When CoIrPt₄Al₈ (C2/m) (-1.6% biaxial strain in the (010) plane) is calculated with r2SCAN meta-GGA, the density of states within about 0.4 eV of the Fermi level is 0.167 states/eV per atom, the energy relative to the unstrained cell is 8.359 meV/atom and the mean in-plane stress, positive in tension is -5.800 GPa. When Y₆P₅ (C2/m) is calculated with r²SCAN+rVV10, the shear modulus is 56 GPa and the Young's modulus is 136 GPa. We ran r2SCAN meta-GGA on Mo₃Cr₂ (P4/mmm) (+2.4% uniaxial strain along [001]) and found that its mean transverse strain is -0.620 %. When EuSc₂O₄ (Fd3̄m) is calculated with r2SCAN meta-GGA, the net magnetic moment is 0.00 μB/atom. We ran r²SCAN+SOC on Bi₂Ge₃Te₆ (R3̄m) (remark: The undoped crystal's own electrons and holes change the coefficient by 10 μV/K or more up to 10¹⁸ per cm³ at 300 K, up to 10²⁰ at 600 K and up to 10²⁰ at 900 K, and the second set's often at heavier doping and lower temperature too. Those values hang on the gap, and on giving electrons and holes the same relaxation time. r2SCAN usually makes a gap too narrow. HSE06 gives these bands a gap of 0.19 eV) and found that its undoped conductivity over relaxation time (300 K) is 0.28 ×10¹⁸ per Ω m s, its undoped conductivity over relaxation time (600 K) is 2.1 ×10¹⁸ per Ω m s and its undoped conductivity over relaxation time (900 K) is 4.7 ×10¹⁸ per Ω m s. When YPS (Pnma) (at 300 K) is calculated with r2SCAN meta-GGA, the cubic forces at classical thermal displacements percent of harmonic is 17, the four phonon percent of heat carrying phonons scattering is 5 and the tunnelling percent of conductivity is 3. We ran r2SCAN meta-GGA on monoclinic LiMnO₂ (C2/m) (remark: not the ground state) and found that its volume is 9.2 Å³/atom. In the lab, LiMnO2 (Pmmn) shows a volume of 9.17 Å³/atom (diffraction). When Fm-3m Na2Te(110) on F-43m GaAs(110) is calculated with r²SCAN+rVV10 with HSE06 band edges, the valence offset (film less substrate) is -1.11 eV and the conduction offset (film less substrate) is 0.304 eV. We ran r²SCAN+U on CaMn₂(P₂O₇)₂ (P1) and found that its hole mass (at 21° from the normal to the bc plane) is 12 m_e and its hole mass (at 10° from c) is 19 m_e. When the Fe₃Ga₂(101̄1) surface (R3̄m) (outermost layer Ga, subsurface Fe) is calculated with r2SCAN meta-GGA, the work function is 4.30 eV. We ran r2SCAN meta-GGA on Au₃SbS₃ (R3c) (at 600 K) and found that its lattice thermal conductivity is 0.52 W/(m K), its isotopically pure lattice thermal conductivity is 0.52 W/(m K), its lattice thermal conductivity in 100 nm grains is 0.45 W/(m K), its lattice thermal diffusivity is 0.29 mm²/s, its isochoric heat capacity is 1.77 MJ/(m³ K) and its heat capacity weighted anharmonic linewidth percent of frequency is 3.8. We ran r2SCAN meta-GGA on SnSb₄O₁₂ (I4/mmm) and found that its strongest infrared line is 725 cm-1, its strongest infrared line's intensity is 3639 km/mol, its total infrared intensity is 13795 km/mol and its highest polar longitudinal frequency is 892 cm-1. When substitutional F on the O site complexed with substitutional Si on the Sc site (F_O–Si_Sc) in cubic Sc₂O₃ (Ia3̄) is calculated with HSE06 hybrid DFT, the metastable transition level above valence band (-1/-2) is 5.29 eV and the metastable transition level below conduction band (-1/-2) is 0.41 eV. We ran vdW-DF-cx on Tl₄Nb₂S₁₁ (P1̄) and found that its formation energy is -0.58 eV/atom. We ran r²SCAN+SOC on ScSiSe₃ (R3̄) (remark: The undoped crystal's own electrons and holes change the coefficient by 10 μV/K or more up to 10¹⁸ per cm³ at 900 K, and the second set's often at heavier doping and lower temperature too. Those values hang on the gap, and on giving electrons and holes the same relaxation time. r2SCAN usually makes a gap too narrow. HSE06 gives these bands a gap of 2.02 eV) and found that its undoped Seebeck coefficient with scattering by density of states (900 K) is -714 μV/K. We ran r2SCAN meta-GGA on Hf2InP (R-3m) and found that its unscreened plasma energy of free electrons is 3.44 eV, its lowest plasmon is 15.08 eV, its sunlight absorbed by an opaque piece is 44 %, its daylight through a 10 nm film is 21 %, its width of hyperbolic range is 0.00 eV and its mean interband ε2 from 800 to 2500 nm is 34. When LaNiIrSn₂ (P4/nmm) is calculated with r2SCAN meta-GGA (remark: metallic, and in good metals electrons carry most of the heat), the bulk over shear modulus is 2.18, the longitudinal sound speed is 4.35 km/s, the transverse sound speed is 2.32 km/s, the mean sound speed is 2.59 km/s, the Debye temperature is 281 K and the minimum lattice thermal conductivity is 0.66 W/(m K). We ran r2SCAN meta-GGA on NiSbAs (P2/m) and found that its field gradient Vzz (Sb) is 12.1 ×10²¹ V/m², its field gradient's asymmetry (Sb) is 0.83, its quadrupole coupling size (Sb) is 158 MHz, its highest NQR line (Sb) is 43.1 MHz, its field gradient Vzz (As) is 7.91 ×10²¹ V/m² and its field gradient's asymmetry (As) is 0.52. When InAl₅P₂As₄ (Cm) is calculated with evGW@r²SCAN, the computed smallest direct gap is 2.284 eV. When La5GaTe4 (I4/m) is calculated with r²SCAN+rVV10, the computed band gap with spin-orbit coupling is 0.00 eV. When TmNiC₂ (Amm2) is calculated with r2SCAN meta-GGA, the formation energy is -0.47 eV/atom. We ran r²SCAN+rVV10 on monoclinic Zn₃Mo₂O₉ (001) on top of rhombohedral NaTmS₂ (0001) and found that its work of separation is 0.66 J/m², its shortest distance across is 2.28 Å and its interface dipole is 2.22 eV. We ran BEEF-vdW on CrNi₂Al₃ (P4/mmm) (remark: not the ground state) and found that its net magnetic moment is 0.00 μB/atom. We ran r2SCAN meta-GGA on SrPtAs (P6₃/mmc) and found that its absorption of a small sphere in water (400 to 700 nm) is 28 μm²/μm³ and its absorption of a small sphere in water (700 to 1350 nm) is 4.6 μm²/μm³. We ran r²SCAN+U+rVV10 on NiSn2F6 (P-3) and found that its bulk modulus is 32 GPa. When HfZrSiP (R3m) is calculated with DFT (PBEsol), the computed band gap is 0.00 eV. We ran r²SCAN+SOC on CaRu₂As₂ (I4/mmm) (remark: The undoped crystal's own electrons and holes change the coefficient by 10 μV/K or more up to 10²¹ per cm³ at 300 K, up to 10²¹ at 600 K and up to 10²¹ at 900 K, and the second set's often at heavier doping and lower temperature too. Those values, of which some even have their sign reversed, hang on the overlap, and on giving electrons and holes the same relaxation time. r2SCAN can close a real gap. HSE06 gives these bands no gap) and found that its undoped Seebeck coefficient (a, 300 K) is -1 μV/K, its undoped Seebeck coefficient (a, 600 K) is -3 μV/K, its undoped Seebeck coefficient (a, 900 K) is -3 μV/K, its undoped Seebeck coefficient (c, 300 K) is -2 μV/K, its undoped Seebeck coefficient (c, 600 K) is -3 μV/K and its undoped Seebeck coefficient (c, 900 K) is -5 μV/K. We ran r²SCAN+rVV10 on RbCeTe₄ (P4/nbm) and found that its electron mass (in the ab plane) is 2.0 m_e and its electron mass (along c) is 48 m_e. When C30H24N4 (P-1) is calculated with r²SCAN+SOC, the valence spin splitting is 0.00 meV, the valence spin splitting coefficient α is 0.00 eV Å, the conduction spin splitting is 0.00 meV and the conduction spin splitting coefficient α is 0.00 eV Å. We ran r2SCAN meta-GGA on BaSnGe (P3m1) and found that its shear modulus is 26.2 GPa, its Young's modulus is 65.0 GPa, its Poisson ratio is 0.24, its density is 5.69 g/cm³, its hydrostatic bulk modulus is 41.2 GPa and its universal anisotropy index is 1.4. We ran HSE06 hybrid DFT on In₂Si₇ (P3̄1m) and found that its computed band gap is 0.00 eV. When La₄O₄Se₃ (Amm2) is calculated with r2SCAN meta-GGA, the electron Frohlich coupling is 1.56, the electron polaron binding is 59 meV, the electron polaron mass is 0.45 m_e and the mean longitudinal polar phonon is 35 meV.